Computed values

Cl2F4OsTl2 [C2/m, #12] was studied in DFT (r2SCAN), where its energy above the convex hull equals 21 meV atom⁻¹, its cohesive energy per atom equals 3.69 eV per atom, its mass per unit volume equals 6.12 g/cc and its E_form (SOC) equals -1.608 eV per atom.
Within r2SCAN+rVV10, Na3Tb2YTe6 [C2/m] is found to have an effective hole mass parallel to b of 0.38 m₀, a hole effective mass along [100] of 0.38 m₀ and a m_h* (⊥ ab plane) of 2.3 m₀.
Br6KU [C2/m, #12] was studied in r2SCAN+rVV10, where its energy above the convex hull equals 0.0 meV atom⁻¹, its cohesive energy per atom equals 3.56 eV per atom, its mass per unit volume equals 4.34 g/cc and its E_form (SOC) equals -1.596 eV per atom.
Within PET-OMat-S (machine-learned potential), the Ga3MnNi2 (110) surface [P4/mmm, #123] (7.7 Å slab) is found to have a surface energy per unit area of 1.17 J/m².
CdI2-type HfS2 (under an applied pressure of 8 GPa) was studied in optB88-vdW (remark: without LO-TO splitting), where its ω_max(Γ) equals 370 cm^-1. As measured, HfS2 (1T, P-3m1) at ambient pressure has a highest zone-centre phonon of 337.4 cm⁻¹ (single crystal, 300 K, Raman scattering).
A vanadium substitutional on W in N4Sr3W [Pmn21, #31] was studied in DD-RSH-CAM, where its donor level (0/+1) above E_v equals 0.89 eV, its donor level (0/+1) below E_c equals 2.92 eV, its acceptor level (−1/0) above E_v equals 1.78 eV and its acceptor level (−1/0) below E_c equals 2.03 eV.
Within DFT-PBEsol, ScAl5N6 [P3m1] (-1.5% biaxial strain in the (0001) plane) is found to have a lowest q = 0 optical phonon frequency ν_opt (minus sign if imaginary) of 75.12 cm^-1, a mean phonon thermal conductivity κ_ph at a temperature of 300 K of 107.6 W/m·K, a basal-plane (⊥ c) lattice thermal conductivity at T = 300 K of 142.5 W/m·K and a direction-averaged lattice contribution to the thermal conductivity at 300 K with every element isotopically pure of 107.7 W/m·K.
Within r2SCAN with HSE06 band edges, a Si substitutional on B (Si(B)) in B3O6Y [Ibam, #72] (Wyckoff position 8j (0.12, 0.31, 0), chemical potential limit giving the lowest defect formation energy) is found to have a formation energy in the +1 charge state with the Fermi level at the valence band maximum of -2.60 eV, a formation energy in the 0 charge state with the Fermi level at the valence band maximum of 2.68 eV and a formation energy in the -1 charge state with the Fermi level at the valence band maximum of 6.33 eV.
O8P2TiV [P1, #1] was studied in r2SCAN+U, where its Bader partial charge averaged over Ti sites equals 2.37 e, its Bader partial charge averaged over V sites equals 1.78 e, its Bader partial charge averaged over P sites equals 3.91 e and its Bader partial charge averaged over O sites equals -1.50 e.
Within r2SCAN + spin-orbit coupling, As2O8SrZn2 [P21/c, #14] is found to have a magnitude of the valence-band spin splitting of 0.00 meV, a VB spin-splitting coefficient α of 0.00 eV Å, a conduction-band spin splitting Δ_c of 0.00 meV and a spin-splitting parameter α of the conduction band of 0.00 eV Å.
Within PET-MAD-S 1.6+D3(BJ) (machine-learned potential), Al4As4InP [R3m, #160] is found to have a lowest q = 0 optical phonon frequency ν_opt (minus sign if imaginary) of 42.07 cm^-1, a mean phonon thermal conductivity κ_ph at a temperature of 300 K of 25.02 W/m·K, a basal-plane (⊥ c) lattice thermal conductivity at T = 300 K of 31.74 W/m·K, a lattice contribution to the c-axis thermal conductivity at 300 K of 11.59 W/m·K and a direction-averaged lattice contribution to the thermal conductivity at 300 K with every element isotopically pure of 25.04 W/m·K.
CsH2InO8P2 [P21/c, #14] was studied in DFT (r2SCAN), where its electron occupation of the 5p subshell per cesium atom equals 6.0, its occupied Cs 5p band center relative to the valence band maximum equals -5.87 eV, its electron occupation of the 5s subshell per indium atom equals 0.5, its occupied In 5s band center relative to the valence band maximum equals -6.24 eV, its electron occupation of the 5p subshell per indium atom equals 0.8 and its occupied In 5p band center relative to the valence band maximum equals -4.56 eV.
Ca3NdO4 [Pm-3m, #221] was studied in DFT (r2SCAN), where its volume per atom equals 14.4 A^3/atom.
NSiTi2 [P63/mmc, #194] was studied in DFT (r2SCAN), where its formation energy from the elements equals -1.31 eV per atom.
RuP3O9 [P-1] was studied in hybrid DFT (HSE06), where its max abs(m) in Ru atomic spheres equals 0.66 μB.
Within HSE12s, Co2GaSc [Cmcm, #63] (at the lattice parameters of ScPt2Ga) is found to have a near-Fermi-level density of states (DOS, window half-width ≈ 0.2 eV) of 0.423 states/eV per atom, a spin polarisation of the electronic states near the Fermi level of -6.40 % and a highest spin magnetic moment among all atomic sites of 1.951 μB.